DFT results

formula & symmetry & system & method & remark & result & observed \\
\hline
ScPtCu & I4mm & (100) surface, 8.4 Å film & HSE06 & - & workfunction 3.82 eV & - \\
Ti4PN3 & P63/mmc & - & r2SCAN & - & unscreened plasma frequency 2.98 eV; rms Fermi velocity ⟨v_F²⟩^(1/2) 3.57 ×10⁵ m/s; ρ·λ 21.1 ×10⁻¹⁶ Ω m²; ω$_p$,min 2.89 eV; maximum plasma frequency 3.17 eV; best-axis ρλ 19.4 ×10⁻¹⁶ Ω m² & - \\
gamma-copper(I) iodide & F$\bar{4}$3m & - & r2SCAN & - & V/N 27.3 Å³/atom & volume = 27.74 Å³/atom (diffraction) \\
KTaH$_2$Cl$_8$ & P$\bar{1}$ & - & r2SCAN+rVV10 & - & mean net atomic charge of K from Bader analysis 0.89 e; mean net atomic charge of Ta from Bader analysis 2.63 e; mean net atomic charge of H from Bader analysis 0.37 e; mean net atomic charge of Cl from Bader analysis -0.53 e & - \\
cadmium diarsenide & I4$_1$22 & +2% biaxial strain in the (110) plane, other dimensions held & sX-LDA & - & theoretical E$_{gap}$ 0.48 eV & unstrained CdAs2 (I4122): band gap = 1.0 eV (approximate value, crystalline) \\
K$_2$C$_2$O$_4$·H$_2$O & C2/c & - & r2SCAN & - & shear modulus of elasticity 11.4 GPa; tensile modulus 29.9 GPa; Poisson's ratio 0.31; calculated density 2.20 g/cc; B 25.4 GPa; universal anisotropy 1.4 & - \\
Be5Hf & P6/mmm & - & rMS-RPBEl & - & V/N 10.3 Å³/atom & - \\
tantalum oxynitride & I4$_1$md & - & r2SCAN + spin-orbit coupling & - & valence-band spin-splitting energy 2 meV; conduction-band spin splitting 11 meV; CB spin-splitting coefficient α 0.31 eV Å & - \\
YCrWO$_6$ & P$\bar{3}$1c & - & r2SCAN+U & - & mean Bader atomic volume of yttrium 12.8 Å3; mean Bader atomic volume of chromium 7.6 Å3; mean Bader atomic volume of tungsten 8.4 Å3; mean Bader atomic volume of oxygen 13.4 Å3 & - \\
V$_2$Ru$_3$Te & I4/mmm & (001) slab, slab: large & RPBE & - & energy of hydrogen adsorption with the revised Perdew–Burke–Ernzerhof (RPBE) functional 0.11 eV; *OOH adsorption energy ΔE from RPBE 4.57 eV; ΔE_H* − ΔE_OOH* from RPBE -4.46 eV & - \\
Ir$_3$CuAl$_4$ & I4/mmm & I4/mmm order with 50% unlike pairs & SevenNet-l3i5 (machine-learned potential) & - & ΔE$_f$ -0.80 eV per atom & - \\
Zr-doped SiO$_2$ glass (19 cation % Zr) & - & - & r2SCAN+rVV10 & a learned potential made the glass & high-frequency dielectric constant 2.48; static dielectric constant ε$_0$ 5.45 & - \\
rhombohedral KNbO3 & R3m & - & PBEsol & doubtful & reciprocal of the direction-averaged inverse hole effective mass 1.666 m_0 & - \\
TlNi$_3$S$_3$ & P6$_3$/m & - & r2SCAN & - & ΔE$_f$ -0.44 eV per atom & - \\
Cs$_2$PdPu$_3$O$_{12}$ & C2/m & - & r2SCAN & - & a-axis hole effective mass 0.14 m_0; hole effective mass along [010] 0.60 m_0; out-of-plane hole effective mass (⊥ ab) 18 m_0 & - \\
C$_7$H$_{13}$N$_3$ & P$\bar{1}$ & - & r2SCAN+rVV10 & - & mean net atomic charge of C from Bader analysis 0.44 e; mean net atomic charge of H from Bader analysis 0.05 e; mean net atomic charge of N from Bader analysis -1.24 e & - \\
Zr$_5$Fe$_6$Al & Immm & - & r2SCAN & - & electronic density of states at the Fermi level N(E$_F$) 0.78 per eV per atom & - \\
Cu2MgTiS4 & I-42m & Cu on Mg's site, in the growth that favours it most & r2SCAN with HSE06 band edges & further charges may be stable & formation energy for E$_F$ in the middle of the band gap -0.17 eV & - \\
PrB$_2$O$_4$Cl & P$\bar{1}$ & - & r2SCAN & - & first moment of the normalized praseodymium partial phonon density of states 127 cm^-1; first moment of the normalized boron partial phonon density of states 910 cm^-1; first moment of the normalized oxygen partial phonon density of states 539 cm^-1; first moment of the normalized chlorine partial phonon density of states 159 cm^-1 & - \\
Hf$_3$Ni$_3$PdAs$_4$ & Pm & - & r2SCAN & metallic, and in good metals electrons carry most of the heat & bulk-to-shear modulus ratio 2.18; longitudinal elastic wave velocity (v$_l$) 4.75 km s⁻¹; transverse speed of sound 2.53 km s⁻¹; v$_m$ 2.83 km s⁻¹; θ$_{Debye}$ 332 K; κ$_{min}$ 0.85 W/m·K & - \\
Ca3PdAg2 & P4/mmm & - & r2SCAN & - & ε$_1$ at 633 nm -11; absorptive part ε$_2$ of the complex permittivity for 633 nm light 7.7 & - \\
Y2TiPd9 & P4/mmm & - & r2SCAN & - & mean net atomic charge of Y from Bader analysis 1.73 e; mean net atomic charge of Ti from Bader analysis 1.59 e; mean net atomic charge of Pd from Bader analysis -0.56 e & - \\
PtS2 & P63mc & - & PET-OMat-S+D3(BJ) (machine-learned potential) & - & V/N 18.3 Å³/atom & PtS2 (P-3m1): volume = 18.26 Å³/atom (diffraction) \\
AgAl3As2Se2 & P-4m2 & Al vacancy, site 2f at 0.5 0.5 0.26, in the growth that favours it most & r2SCAN with HSE06 band edges & - & formation energy in the +2 charge state with the Fermi level at the valence band maximum 2.61 eV; formation energy in the +1 charge state with the Fermi level at the valence band maximum 2.63 eV; formation energy in the 0 charge state with the Fermi level at the valence band maximum 3.40 eV; formation energy in the -1 charge state with the Fermi level at the valence band maximum 3.67 eV; formation energy in the -2 charge state with the Fermi level at the valence band maximum 4.56 eV; formation energy in the -3 charge state with the Fermi level at the valence band maximum 5.96 eV & - \\
Sc$_3$MgPt$_2$ & P4/mmm & - & r2SCAN & - & mean net atomic charge of Sc from Bader analysis 1.50 e; mean net atomic charge of Pt from Bader analysis -2.14 e & - \\
YMg$_7$Ni$_5$ & Imm2 & - & r2SCAN & - & Y 4d contribution to N(E$_F$) in states per eV per Y atom 1.00; Ni 3d contribution to N(E$_F$) in states per eV per Ni atom 0.50 & - \\
LaCrS$_3$ & Pnma & (001) slab, 19.4 Å film & PBEsol & - & surface energy σ 0.87 J/m2 & - \\
CuGeTeO6 & C2/c & - & r2SCAN and HSE06 & - & frequency of the strongest IR mode 556 cm^-1; integrated IR intensity (strongest peak) 1170 km/mol; IR intensity summed over all modes 5866 km/mol; highest infrared-active longitudinal optical mode frequency 764 cm^-1 & - \\
SrGdAuSe$_3$ & Cmcm & - & r2SCAN+rVV10 & - & EFG V$_{zz}$ (Sr) -1.98 ×10²¹ V/m²; asymmetry parameter of the electric field gradient at Sr 0.63; Sr quadrupolar coupling magnitude 14.6 MHz; highest-frequency Sr NQR line 2.36 MHz; EFG V$_{zz}$ (Gd) 4.94 ×10²¹ V/m²; asymmetry parameter of the electric field gradient at Gd 0.42 & - \\
MnPSiO & Pmc2$_1$ & - & vdW-DF2 & - & density of states N(E) averaged over approximately E$_F$ ± 0.2 eV 0.339 states/eV per atom; spin polarization near the Fermi level -33.67 %; maximum local spin moment 3.155 Bohr magnetons & - \\
Ba6Pd2Zn & P-31m & - & r2SCAN & - & unscreened plasma frequency 1.80 eV; rms Fermi velocity ⟨v_F²⟩^(1/2) 3.48 ×10⁵ m/s; ρ·λ 54.8 ×10⁻¹⁶ Ω m²; ω$_p$,min 1.54 eV; maximum plasma frequency 2.23 eV; best-axis ρλ 37.5 ×10⁻¹⁶ Ω m² & - \\
tin selenohypodiphosphate & P2$_1$/c & on the r2SCAN+rVV10 structure & G0W0 from r2SCAN, plus r2SCAN's shift by spin-orbit coupling & - & theoretical E$_{gap}$ 1.95 eV & band gap = 1.73 eV (single crystal) \\